Calculated properties

## chalcopyrite MgSnAs2 [I-42d], electrons
HSE06 with spin–orbit coupling results
maximum power factor per unit relaxation time (PF/τ) for Seebeck magnitudes ≥ 100 μV/K at 600 K: 3.3 ×10¹⁰ W/(m K² s)

## Ba2MnPuS5 [Cmc21]
r2SCAN+rVV10 results
valence-band separation E_v1 − E_v2 within the VBM spin channel: 0.00 eV

## Ac2FeGaO6 [#155]
r2SCAN meta-GGA results
ΔE_f: -2.9 eV/atom

## cotunnite-type SnCl2 [Pnma]
HSE06 hybrid DFT results
unit cell dimension a: 8.154 Å
cell length b: 4.274 Å
c-axis lattice parameter: 10.214 Å
observed: a = 7.793, b = 4.43, c = 9.207 Å (diffraction, on the paper's own axes)

## LaAg2Si2 [#139]
r2SCAN meta-GGA results
interband contribution to ε_2 at 3 eV: 15
interband contribution to ε_2 at 5 eV: 8.4

## alpha-quartz silica, As substitutional on Si next to H at an interstitial site
HSE06 hybrid DFT results
E(0/2-) - E_VBM: 6.97 eV
E_CBM - E(0/2-): 0.81 eV

## HgZn2S3 [#43], H at an interstitial site, defect formation energy minimized over growth conditions
r2SCAN with HSE06 band edges results
remark: further charges may be stable
energy of defect formation with the Fermi level at the gap centre: 1.17 eV

## Tm2MgSe4 spinel
r2SCAN+rVV10 results
electron DOS effective mass: 0.38 m₀
N_c at 300 K: 6e+18 per cm³
energy offset of the second conduction band from the first: 0.51 eV
hole effective mass: 0.94 m₀
valence band DOS mass: 2.2 m₀
effective density of states for holes at T = 300 K: 8.2e+19 per cm³

## Al8P5As3 [#8]
PET-OMat-S (machine-learned potential) results
ΔE_f: -0.6 eV/atom

## Ti2Pt2GeSi [R3m], -2.25% uniaxial strain along [0001]
r2SCAN meta-GGA results
unit cell dimension a: 4.203 Å
c-axis lattice parameter: 20.03 Å
mass density: 9.536 g/cc
average nearest-neighbor distance ⟨d_NN⟩: 2.512 Å
distance from silicon to the closest atom in its first coordination shell: 2.486 Å
maximum first-shell bond length around silicon: 2.549 Å

## ZnBeSi2N4 [#7]
r2SCAN meta-GGA results
mass density: 4.17 g/cc
energy above the convex hull of competing phases: 31 meV atom⁻¹
cohesive energy of the solid: 5.37 eV/atom

## Hf3Te [#82]
r2SCAN meta-GGA results
bulk modulus: 122 GPa

## Fe5B2Si [#140], at 3 gigapascals
DFT (PBEsol) results
unit cell dimension a: 5.446 Å
c-axis lattice parameter: 10.10 Å
mass density: 7.292 g/cc
average nearest-neighbor distance ⟨d_NN⟩: 2.086 Å
distance from iron to the closest atom in its first coordination shell: 2.109 Å
maximum first-shell bond length around iron: 2.163 Å
observed: Fe5B2Si (Cr5B3 type, I4/mcm) at ambient pressure: a = 5.54, c = 10.32 Å

## LiB2N2H11 [#14]
r2SCAN+rVV10 results
shear modulus: 8.0 GPa
modulus of elasticity: 20.5 GPa
negative ratio of transverse to axial strain: 0.28
mass density: 0.94 g/cc
K: 14.6 GPa
universal anisotropy: 1.0

## Ba3InSn8 [#156]
r2SCAN meta-GGA results
cell volume per atom: 32 Å3/atom

## a-SnO2-ZnO-Ga2O3 (39.5 mol% ZnO and 16.3 mol% Ga2O3, balance SnO2)
r2SCAN+rVV10 results
remark: a learned potential made the glass; this method failed its lab check; its conductivities tend to be low
Allen–Feldman κ at 100 K: 0.462 W/mK
Allen–Feldman κ at 150 K: 0.612 W/mK
Allen–Feldman κ at 200 K: 0.712 W/mK
Allen–Feldman κ at 250 K: 0.782 W/mK
Allen–Feldman κ at 400 K: 0.889 W/mK
Allen–Feldman κ at 500 K: 0.922 W/mK